DFT results

When CdCo₂F₆(101̄1) (P3̄1m, trigonal) (thickness t = 13.2 Å) is calculated with BLYP, the largest local magnetic moment (spin contribution) is 2.657 μB.
We ran HSE06 on BaLaFeNbO₆ (Cm, monoclinic) and found that its largest local magnetic moment (spin contribution) is 3.667 μB.
We ran LDA+U on MgMnO3 (Cmcm) (remark: not the ground state) and found that its largest local magnetic moment (spin contribution) is 2.750 μB. Experimentally, MgMnO3 (R-3) has an ordered moment of 2.527 μB (for Mn, 3 K, powder neutron diffraction).
When substitutional Fe on the Ru site in RuCuO₄ (Pnc2, orthorhombic) (site fraction 1/4) is calculated with HISS, the largest local magnetic moment (spin contribution) is 3.080 μB.
When KNp₂Te₆ (Immm, orthorhombic) is calculated with PBEsol+SOC, the largest local magnetic moment (spin contribution) is 3.078 μB and the largest absolute orbital contribution to an atom's magnetic moment is 3.297 μB.
When HNiOF (R3m, rhombohedral) (uudd state) is calculated with r²SCAN, the largest local magnetic moment (spin contribution) is 1.720 μB and the magnetic energy difference E − E(FM start) is -5.777 meV per Ni atom.
We ran HSE06 on LiY₂RuO₆ (C2/m, monoclinic) (P = 10 GPa) and found that its largest local magnetic moment (spin contribution) is 2.126 μB.
We ran r2SCAN+D3(BJ)-ATM on Sr₃VSi₂O₈ (P3̄m1, trigonal) and found that its largest local magnetic moment (spin contribution) is 2.345 μB.